D022 NbAl$_{3}$ by PET-OMAD-S (machine-learned potential) => elastic tensor component C$_{44}$ 83.84 GPa, polycrystalline Poisson's ratio ν (Hill average) 0.202, polycrystalline longitudinal sound velocity 7.037 km/s, shear sound speed (polycrystalline) 4.303 km/s, Debye temperature derived from elastic moduli 565.4 K
ZrTi2B6 (space group R-3m) by GGA-PBE => bulk modulus K 245 GPa
Cs2Mo6O19 (space group Fm-3m) by r²SCAN+U => mass per unit volume 4.11 g cm⁻³, energy above the lowest-energy combination of other phases 29 meV atom⁻¹
triclinic Rb$_{4}$Cr$_{3}$Cl$_{10}$ (space group P$\bar{1}$, no. 2) by r²SCAN+U+rVV10 => largest site-resolved magnetic moment 3.43 μ_B, magnetisation μ$_{0M}$ 0.00 T, magnetic energy difference ΔE = E$_{other}$ − E$_{FM}$ (lowest-energy other order) -3 meV per magnetic atom
rhombohedral BaTiO3 (space group R3m), +3% uniaxial strain along [0001] by rigid-ion Morse (force field) (remark: doubtful) => atomic volume 13.1 Å3/atom [expt.: unstrained BaTiO3 (R3m): volume = 12.84 Å³/atom (diffraction)]
Li5Hg2As3Se12 (space group I-4) by r²SCAN => energy above the lowest-energy combination of other phases 38 meV atom⁻¹
LaFe2Ni3 (space group Cmmm) by r²SCAN => atomic volume 14.9 Å3/atom
hcp Mg, (10$\bar{1}$0) in-plane biaxial strain of +4.5% by PET-OMAD-S (machine-learned potential) => lowest zone-center optical phonon frequency (negative if imaginary) 88.20 1/cm